DFT results

According to DFT-PBE, delta-Ni2Al3 (at a pressure of 4 GPa) has a calculated band gap E_g of 0.0 eV.
According to PBEsol+D3, BaSi6N8 [Imm2] has a calculated band gap E_g of 3.2 eV.
At the r2SCAN+rVV10 level, orthorhombic PbSe (lead(II) selenide) [No. 63] shows a calculated band gap E_g of 1.2 eV. Experiment gives PbSe (Fm-3m) a band gap of 0.27 eV (approximate).
According to DFT-HSE06, trigonal Fe2Sr3TeO9 [No. 165] has a calculated band gap E_g of 4.1 eV.
According to DFT-PBE, c-boron nitride ((001) biaxial strain, ε = -4.5%) has a calculated band gap E_g of 3.9 eV. As measured, unstrained BN (cubic, F-43m) has a band gap of 6.4 eV.
At the r2SCAN+rVV10 level, Mg5As3H [R3m] shows a calculated band gap E_g of 1.4 eV.
According to HSE06@PBE, cubic gallium(III) arsenide ((111) biaxial strain, ε = +1.5%) has a calculated band gap E_g of 0.7 eV. When unstrained GaAs (F-43m) is measured, the band gap is 1.43 eV (bulk).
At the DFT-HSE06 level, orthorhombic Be2SrF6 [No. 42] shows a calculated band gap E_g of 9.5 eV.
According to DFT-PBE, orthorhombic NiPt2Fe [No. 47] has a calculated band gap E_g of 0.0 eV.
At the HSEsol level, vacancy-ordered double perovskite cesium hexaiodotellurate (at a pressure of 1 GPa) shows a calculated band gap E_g of 1.8 eV. Measurements on Cs2TeI6 (Fm-3m) at ambient pressure find an optical gap of 1.52 eV (optical).
According to DFT-PBE, CaMgPb [Pnma] has a calculated band gap E_g of 0.0 eV.
At the DFT-r2SCAN level, Sn2Nb3S6 [P-62m] shows a calculated band gap E_g of 0.0 eV.
At the DFT-r2SCAN level, tetragonal NpCl4 (neptunium tetrachloride) [No. 141] shows a calculated band gap E_g of 1.1 eV.
At the DFT-r2SCAN level, orthorhombic SiC (silicon carbide) [No. 55] shows a calculated band gap E_g of 2.8 eV. As measured, SiC (6H, P63mc) has a band gap of 3.03 eV (0 K, indirect).
At the DFT-HSE06 level, BaCaSi [Pnma] shows a calculated band gap E_g of 0.7 eV.
At the DFT-PBE level, BaICl [Pnma] shows a calculated band gap E_g of 3.7 eV.
According to DFT-HSE06, rhombohedral MoCdMg2O6 [No. 146] has a calculated band gap E_g of 3.6 eV.
At the GFN1-xTB (tight binding) level, 2H-silicon shows a calculated band gap E_g of 0.5 eV. When it is measured, the band gap is 1.2 eV (4-layer polytype, optical transmission).
At the DFT-PBE level, TaVO5 [I4mm] shows a calculated band gap E_g of 0.2 eV.
At the DFT-PBE level, Li2SrSiO4 [I-42m] shows a calculated band gap E_g of 5.1 eV.
According to DFT-HSE06, tetragonal ZnSrH4 [No. 88] has a calculated band gap E_g of 3.6 eV.
According to GW (G0W0 from PBE), cubic KF (potassium fluoride) [No. 225] has a calculated band gap E_g of 9.8 eV. Experiment gives KF (Fm-3m) a band gap of 10.8 eV.
At the DFT-r2SCAN level, tetragonal Tc2CaSi2 [No. 139] shows a calculated band gap E_g of 0.0 eV.
At the GW (G0W0 from PBEsol) level, cubic gallium(III) phosphide ((001) biaxial strain, ε = +1%) shows a calculated band gap E_g of 1.9 eV. Measurements on unstrained GaP (F-43m) find a band gap of 2.2 eV.
According to r2SCAN0, cubic ordered Zn0.75Cd0.25Te [No. 215] has a calculated band gap E_g of 3.0 eV.
At the DFT-PBE level, trigonal MnRb2Cl6 [No. 164] shows a calculated band gap E_g of 1.5 eV.
At the DFT (LDA) level, a thin film exposing the (11-20) face of As (arsenic) (thickness ~10 Å, P replacing the outermost As atoms) shows a calculated band gap E_g of 0.0 eV.
According to r2SCAN+rVV10, tetragonal InLi3Te2I2 [No. 123] has a calculated band gap E_g of 0.0 eV.
According to DFT-HSE06, rhombohedral GeSbAsSe4 [No. 160] has a calculated band gap E_g of 0.5 eV.
According to DFT-HSE06, tetragonal ordered GaSb0.25As0.25P0.5 [No. 82] has a calculated band gap E_g of 1.5 eV.
According to DFT-PBEsol, B11 AuTi has a calculated band gap E_g of 0.0 eV.
At the DFT-HSE06 level, ullmannite-type IrBiTe shows a calculated band gap E_g of 1.0 eV.